DFT results

Crystal	Space group	System	Functional	Atomic volume [Å³ per atom]	experiment
BaTaO3 (barium tantalum oxide)	Pm-3m	-	PBEsol	13.5	-
CeZnIn	P63/mmc	+2.25% biaxial strain in the (11-20) plane	PBEsol	23.2	-
Ca2Rh3P3	Immm	-	r2SCAN	16.8	-
RbKNiBr4 (rubidium potassium nickel bromide)	P2_1/m	-	r²SCAN+U+rVV10	32.5	-
Ca-Ni-In compound CaNiIn4	Cmcm	-	r2SCAN	22.4	volume = 22.13 Å³/atom (diffraction)
Ir1−xAux (x = 0.508)	Fm-3m	random solid solution	r2SCAN	15.8	-
Sr3Ag2S4 (strontium silver sulfide)	R-3m	-	r²SCAN+rVV10	24.3	-
Pd-In compound PdIn2	I4/mcm	-	HSE06	20.6	-
Tl2MgNp3O12 (thallium magnesium neptunium oxide)	C2/m	-	r2SCAN	17.6	-
LiNaAl2S4 (lithium sodium aluminum sulfide)	I-4	-	PBEsol	21.1	-
Cs3IO5	P4/nmm	-	r²SCANh	22.2	-
Ta-Zr-Al compound TaZrAl4	F-43m	-	PBEsol	16.4	-
Li2MgIn	Fm-3m	-	r2SCAN	18.6	-
MnAg3Pt5	Imm2	-	PBEsol	15.3	-
NbCo2Al3	P4/mmm	-	SCAN	12.9	-
CrTeSe	P3m1	-	r²SCAN+rVV10	23.3	-